At the SevenNet-0 (machine-learned potential) level, Ba3LaO4 (space group C2/m) (-4.5% biaxial strain in the (001) plane, other dimensions held) (remark: without LO-TO splitting) shows an ω_max(Γ) of 354 cm-1.
According to r2SCAN meta-GGA, Sr2CaHgHf2ZrTiO12 (space group P1, triclinic) has a volume of 13 Å³/atom.
According to r2SCAN meta-GGA, YTi (space group Pbcm, orthorhombic) (remark: The state that began with all its spins parallel has lost its moments, and lies 41 meV per spin above this order in r2SCAN, which is far less than parallel spins do in the model. So its spins don't follow the model, and none of these values can be relied on) has a mean local plus induced spin moment per Ti atom of 0.74 Bohr magnetons.
According to r2SCAN meta-GGA, BaSbAsO6 (space group P312) has a √⟨u²⟩ per Cartesian component for Ba at 0 K of 0.038 Å, a √⟨u²⟩ per Cartesian component for Sb at 0 K of 0.031 Å, a √⟨u²⟩ per Cartesian component for As at 0 K of 0.034 Å and a √⟨u²⟩ per Cartesian component for O at 0 K of 0.055 Å.
At the r2SCAN meta-GGA level, Ti4AlC3 (space group P63/mmc, hexagonal) shows a mass density of 4.38 g/cm3, an energy relative to competing phases of -2 meV/atom, an energy of cohesion of 6.56 eV/atom and a DOS at EF of 0.23 per eV per atom.
According to r2SCAN with HSE06 band edges, Er on Mg's site in MgGaF5 (space group C2221) (in the growth that favours it most) has an E_f(q = +1, EF = E_VBM) of -4.50 eV, an E_f(q = 0, EF = E_VBM) of 2.34 eV and an E_f(q = -1, EF = E_VBM) of 9.96 eV.
According to r2SCAN meta-GGA, NbO on Si(001) has a specific interfacial energy of -0.05 J m-2.
At the HSE06 hybrid DFT level, Nb3SI3Br3Cl (space group P3m1, trigonal) shows a calculated monolayer energy gap of 1.62 eV.
At the r2SCAN meta-GGA level, a random mixed crystal of LuNb0.25Ta0.75O4 (space group C2/c, monoclinic) shows a heat of formation of -3.5 eV/atom.
At the r2SCAN meta-GGA level, Y3Pt3Ga8 (space group C2/m, monoclinic) shows an unscreened Drude plasma energy of 3.35 eV, a lowest principal unscreened plasma frequency of 2.39 eV, a lowest plasmon frequency of 14.67 eV, a −Re(ε)/Im(ε) at a wavelength of 633 nm of 0.06, an absorptance averaged over the solar spectrum in the opaque limit of 40 % and a visible transmittance T_vis at a film thickness of 10 nm of 20 %.
According to TM, Pb4SnSe2Te3 (space group R3m) has a direction-averaged hole mass mh (harmonic mean) of 0.169 m0.
According to DFT (PBEsol), Mg2Cd2ZnS5 (space group Imm2, orthorhombic) has a calculated minimum vertical band gap of 1.922 eV.
At the HSE06 hybrid DFT level, a neutral Al antisite on the Cu site (site 2 of 2) in Ti2RhPtCu2Al2 (space group P-4m2, tetragonal) (32-atom supercell, referenced to the pure elements) (remark: doubtful: it includes the strain energy of another functional's geometry) shows a formation enthalpy of -0.4 eV.
At the HSE06 + spin-orbit coupling level, holes in Pt3Bi2Se2 (space group I213) shows a thermopower S with 1e+18 carriers/cm³ at 600 K of -10 μV/K, a thermopower S with 1e+19 carriers/cm³ at 600 K of -10 μV/K, a thermopower S with 1e+20 carriers/cm³ at 600 K of -10 μV/K and a thermopower S with 1e+21 carriers/cm³ at 600 K of -9 μV/K.
According to a hybrid's calculation of manganese's light (HSE06 ΔSCF on r2SCAN+U's structure, scaled to measurement), Mg2ScSbO6 (space group R3, rhombohedral) has a luminescence energy of divalent manganese of 1.778 eV.
At the r2SCAN meta-GGA level, TaFePt2 (space group P4/mmm) shows an avg. Bader vol. (Ta) of 12.5 Å3, an avg. Bader vol. (Fe) of 10.9 Å3 and an avg. Bader vol. (Pt) of 17.9 Å3.
At the HSE06 + spin-orbit coupling level, holes in the valence band of LaMgSn2 (space group I-42m, tetragonal) shows a maximum PF/τ at 300 K of 1.6 ×10¹⁰ W/(m K² s), a maximum PF/τ at 600 K of 4.6 ×10¹⁰ W/(m K² s) and a maximum PF/τ at 900 K of 6.6 ×10¹⁰ W/(m K² s).
At the r2SCAN+rVV10 level, Im-3m Nb(110) on Pmmn CrSBr(001) (remark: this method failed a lab check: work of separation) shows a work of separation of 0.81 J m-2.
According to r2SCAN+rVV10, InGaSe3 (space group Cc, monoclinic) has a band-gap shift per unit pressure of 14.1 meV/GPa, a calculated change in band gap per unit volumetric strain of -0.47 eV, a calculated volume deformation potential of the minimum direct band gap of -0.47 eV and a hydrostatic bulk modulus of 33.4 GPa.
According to r2SCAN meta-GGA, ZrCrZn11 (space group C2/m, monoclinic) has a largest sphere-integrated spin magnetic moment of 3.25 Bohr magnetons.
According to r2SCAN+U, Cu3VO5 (space group P2/m, monoclinic) has a volume of 10 Å³/atom.
At the r2SCAN + spin-orbit coupling level, electron carriers in BaPtO2 (space group Cmcm, orthorhombic) (remark: The undoped crystal's own electrons and holes change the coefficient by 10 μV/K or more up to 10¹⁸ per cm³ at 900 K, and the second set's often at heavier doping and lower temperature too. Those values hang on the gap, and on giving electrons and holes the same relaxation time. r2SCAN usually makes a gap too narrow. HSE06 gives these bands a gap of 1.85 eV) shows a thermopower S with 1e+18 carriers/cm³ at 300 K of -441 μV/K, a thermopower S with 1e+19 carriers/cm³ at 300 K of -247 μV/K, a thermopower S with 1e+20 carriers/cm³ at 300 K of -87 μV/K and a thermopower S with 1e+21 carriers/cm³ at 300 K of -53 μV/K.
At the r2SCAN meta-GGA level, La2ScAg3Sn4 (space group P-4m2, tetragonal) shows a 450 nm reflectance of 49 %, a 550 nm reflectance of 55 %, a 633 nm reflectance of 54 % and a 650 nm reflectance of 53 %.
According to r2SCAN+rVV10, Bi2InS4F (space group C2/m, monoclinic) has an In–S nearest-neighbor distance of 2.52 Å, a Bi–S nearest-neighbor distance of 2.69 Å and a Bi–F nearest-neighbor distance of 2.80 Å.
At the r2SCAN meta-GGA level, Zr2ZnAl (space group P4/mmm, tetragonal) shows an avg. Bader vol. (Zr) of 17.3 Å3, an avg. Bader vol. (Zn) of 19.9 Å3 and an avg. Bader vol. (Al) of 20.7 Å3.
According to r2SCAN+rVV10, tetragonal YSi2(103)/hexagonal MoTe2(0001) has a minimum atom–atom distance between film and substrate of 3.01 Å and an interfacial dipole of 0.07 eV.
According to r2SCAN meta-GGA, the BaAg2Zn3(11-21) surface (space group P6/mmm, hexagonal) has an E_surf of 0.7 J m-2.
At the MACE-MPA-0 (machine-learned potential) level, the neutral Y self-interstitial in Y3Sb (space group P1, triclinic) (Y-rich limit, 32-atom supercell) shows a formation enthalpy of 2.3 eV.
At the r2SCAN meta-GGA level, YRuIr2B (space group P4/mmm, tetragonal) shows a shear modulus G of 135 GPa, an elastic modulus of 338 GPa, a negative ratio of transverse to axial strain of 0.25, a mass density of 13.2 g/cm3, a hydrostatic bulk modulus of 229 GPa and an elastic anisotropy index Aᵁ of 0.27.
At the Boltzmann transport at a constant relaxation time (r2SCAN's bands fitted to HSE06's, with spin-orbit coupling) level, chalcostibite copper antimony disulfide (temperature: 600, bands: hse06, doping: 19) shows a Seebeck coefficient at 600 K and an electron concentration of 10¹⁹ cm⁻³ in the constant relaxation time approximation of -504 μV/K, an electron inertial (conductivity) effective mass at 600 K for n = 10¹⁹ cm⁻³ of 0.64 m0, an electron Fermi-surface complexity factor (carrier density 10¹⁹ cm⁻³, T = 600 K) of 7.9, a maximum n-type power factor at 600 K (τ = 10 fs) of 66.9 μW/(cm K²), a (S²σ)_max for electron doping along the highest-PF axis (CRTA, τ = 10 fs, T = 600 K) of 115.7 μW/(cm K²) and a thermoelectric power factor (PF) anisotropy ratio, best/worst axis, with electron doping optimized for the best axis (T = 600 K) of 11.9.
At the AM05 level, RhMgIn3 (space group Pm-3m, cubic) (remark: doubtful: it includes the strain energy of another functional's geometry) shows a heat of formation of 0.0 eV/atom.
According to r2SCAN meta-GGA, Ni5PtZn2 (space group Cmmm, orthorhombic) has an interband contribution to ε2 at 0.5 eV of 64, an interband contribution to ε2 at 0.75 eV of 58, an interband contribution to ε2 at 1 eV of 51, an interband contribution to ε2 at 1.25 eV of 37, an interband contribution to ε2 at 1.5 eV of 28 and an interband contribution to ε2 at 2 eV of 21.